Task: estimate the PET-OMat-S (machine-learned potential) result for Cu2Ni [P-3m1, #164].
Answer: volume per atom 11.3 A^3/atom

Task: estimate the r2SCAN result for HfSiP [P4/nmm].
Answer: 400–700 nm absorption cross section per volume of a sphere in water in the small-particle limit 10 μm²/μm³ and 700–1350 nm absorption cross section per volume of a sphere in water in the small-particle limit 7.6 μm²/μm³

Q: What does r2SCAN give for MnGe2 [C2/m]?
A: The volume per atom is 16.2 A^3/atom.

Q: What does r2SCAN give for Ga2LiRbS4 [I-4, #82] (+1% (100) biaxial strain)?
A: The lowest ω_opt(Γ) (< 0 if imaginary) is 54.42 cm^-1.

Q: What does r²SCAN with HSE06 band edges give for interstitial Ga (Ga_i) in wolframite-type GaO4Ta [P2/c, #13] (in the growth environment that most promotes this defect) (remark: further charges may be stable)?
A: The E_form at the VBM (q = +3) is -8.09 eV and the E_form at the VBM (q = +2) is -3.90 eV.

Task: estimate the r2SCAN result for the interchange of one Hg atom and one Sn atom in EuHgSn [P63mc, #186] (charge: 0).
Answer: energy cost of swapping two nearby atoms 0.54 eV

Q: What does PBEsol give for CuIrTi6 [I4/mmm, #139]?
A: The DOS near EF (about ±0.2 eV) is 0.984 states/eV per atom.

Task: estimate the r²SCAN+rVV10 result for RbLiIrCl6 [P312].
Answer: energy above the convex hull 63 meV atom⁻¹, E_coh 3.35 eV/atom, D_calc 3.33 g/cm3, spin-orbit-corrected formation energy per atom -1.377 eV/atom and atomization energy per atom with SOC 3.26 eV/atom

Task: estimate the r²SCAN with HSE06 band edges result for Zr3Ir on amorphous HfO2 (remark: a learned potential made the glass; doubtful).
Answer: ΦBp 4.35 eV

Task: estimate the r2SCAN result for Ni4PdPt4 [I4/mmm, #139].
Answer: 400–700 nm absorption cross section per volume of a sphere in water in the small-particle limit 14 μm²/μm³ and 700–1350 nm absorption cross section per volume of a sphere in water in the small-particle limit 2.9 μm²/μm³

Task: estimate the r2SCAN result for Au7Rb4Sn2 [R-3m, #166].
Answer: modulus of rigidity 11.0 GPa, Young modulus 30.3 GPa, Poisson's ratio σ 0.38, D_calc 8.22 g/cm3, modulus of hydrostatic compression 40.8 GPa and universal anisotropy factor AU 1.3

Task: estimate the r2SCAN result for CaLaPd2 [Pmc21, #26].
Answer: volume per atom 24.4 A^3/atom

Q: What does r2SCAN give for Ge2IrZn [Cmcm, #63]?
A: The Bader volume averaged over Ir sites is 20.2 Å3, the Bader volume averaged over Zn sites is 13.0 Å3 and the Bader volume averaged over Ge sites is 15.5 Å3.

Q: What does HSEsol give for PtRhVW [Pmmm, #47] ([100]–[001] shear strain: +1.5%)?
A: The lowest ω_opt(Γ) (< 0 if imaginary) is 118.5 cm^-1.

Task: estimate the r²SCAN+U result for F8Na2NiSn [Cmmm, #65].
Answer: energy above the convex hull 75 meV atom⁻¹, D_calc 3.86 g/cm3 and spin-orbit-corrected formation energy per atom -2.715 eV/atom

Q: What does r2SCAN give for Ge3Lu3Sc2 [P63/mcm, #193]?
A: The modulus of rigidity is 69 GPa and the Young modulus is 164 GPa.

Q: What does r²SCAN+rVV10 shifted to the HSE06 gap give for C7H12INO [P-1, #2]?
A: The index of refraction at 15° to the a-axis for a wavelength of 589 nm is 1.69, the refractive index at 19° from [001] at a wavelength of 589 nm is 1.76 and the n (λ = 589 nm, E at 33° to b) is 1.84.

Q: What does r²SCAN+rVV10 give for an Al(100)/HfSi(210) stack?
A: The work of interfacial separation is 2.24 J/m^2, the shortest interfacial contact distance is 2.40 Å and the contact potential is 0.220 eV.

Task: estimate the r²SCAN+U+rVV10 result for AgCl6CrK [C2, #5].
Answer: electron band mass 17.00 m_0

Task: estimate the r2SCAN result for O9Os2Sr3 [R-3m, #166].
Answer: plasma frequency 1.70 eV, Fermi-surface rms average of vF 1.77 ×10⁵ m/s, product of electrical resistivity ρ and carrier mean free path λ 33.9 ×10⁻¹⁶ Ω m², minimum plasma frequency 0.41 eV, largest intraband plasma frequency 2.06 eV and resistivity scaling figure of merit ρλ for the best axis 23.1 ×10⁻¹⁶ Ω m²

Task: estimate the r²SCAN+U result for Cr2O12Se4Sr [P2/m, #10].
Answer: Bader volume averaged over Sr sites 17.4 Å3, Bader volume averaged over Cr sites 7.7 Å3, Bader volume averaged over Se sites 14.6 Å3 and Bader volume averaged over O sites 14.5 Å3

Q: What does PBE0 give for a defect pair of Cu at the Zn position and a Zn-site vacancy (Cu_Zn–V_Zn) in zincite (OZn)?
A: The trap level Et − Ev (0/+) is 0.74 eV, the trap level Et − Ev (-/0) is 1.11 eV and the trap level Et − Ev (2-/-) is 1.53 eV.

Task: estimate the r2SCAN result for CGaNbTa [P-6m2, #187].
Answer: g(EF) 0.40 per eV per atom

Q: What does PBEsol give for GaHf4Zn [I422, #97]?
A: The lowest ω_opt(Γ) (< 0 if imaginary) is 84.87 cm^-1, the basal-plane resistivity due to electron-phonon scattering at 300 K is 87.23 μΩ·cm, the phonon contribution to the c-axis resistivity at 300 K is 21.79 μΩ·cm, the EPC constant λ is 0.393 and the mean free path of electrons at 300 K is 3.871 nm.

Task: estimate the r2SCAN result for N on O's site next to a vacancy of O in beta-Ga2O3 [C2/m].
Answer: E_bind ((N_O–V_O)^3+ formed from N_O^+ + V_O^2+, positive if bound) -0.44 eV, E_bind ((N_O–V_O)^2+ formed from N_O^0 + V_O^2+, positive if bound) 0.12 eV, E_bind ((N_O–V_O)^+ formed from N_O^- + V_O^2+, positive if bound) 1.17 eV and E_bind ((N_O–V_O)^- formed from N_O^- + V_O^0, positive if bound) 0.27 eV

Q: What does r²SCAN+U+rVV10 give for orthorhombic CuGeO3?
A: The volume per atom is 11.6 A^3/atom.
Experimentally, it has a volume of 11.95 Å³/atom (diffraction).

Task: estimate the r2SCAN result for NaPF6·H2O [Pnna, #52].
Answer: energy above the convex hull 7 meV atom⁻¹, E_coh 4.00 eV/atom and D_calc 2.50 g/cm3
When NaPF6(H2O) (orthorhombic) is measured, the density is 2.369 g/cm³.

Q: What does r2SCAN give for CrN2W [Amm2, #38]?
A: The EFG Vzz (N) is -0.56 ×10²¹ V/m², the nitrogen electric field gradient (EFG) asymmetry parameter is 0.31, the abs(CQ) for N is 0.279 MHz and the highest nuclear quadrupole resonance frequency of nitrogen is 0.230 MHz.

Task: estimate the r2SCAN result for the Cd 3d core level of stannite Cu2CdSnS4 [I-42m] (reference: cadmium, in space group 194).
Answer: binding energy relative to the valence band maximum 405.14 eV, core-electron binding energy shift (ΔCEBE) -0.06 eV, ΔBE (initial-state contribution) -0.94 eV and core-level shift due to final-state effects 0.88 eV

Task: estimate the r2SCAN result for CoPt [C2/m, #12].
Answer: first-neighbor distance r(Co–Co) 2.55 Å and nearest-neighbour Co–Pt distance 2.60 Å

Q: What does HSE06 give for In3Sn4 [I4/mmm, #139]?
A: The DOS near EF (about ±0.4 eV) is 0.450 states/eV per atom.

Task: estimate the r2SCAN result for Cl4Gd2S [C2/c, #15].
Answer: magnetic moment per atom 0.00 Bohr magnetons per atom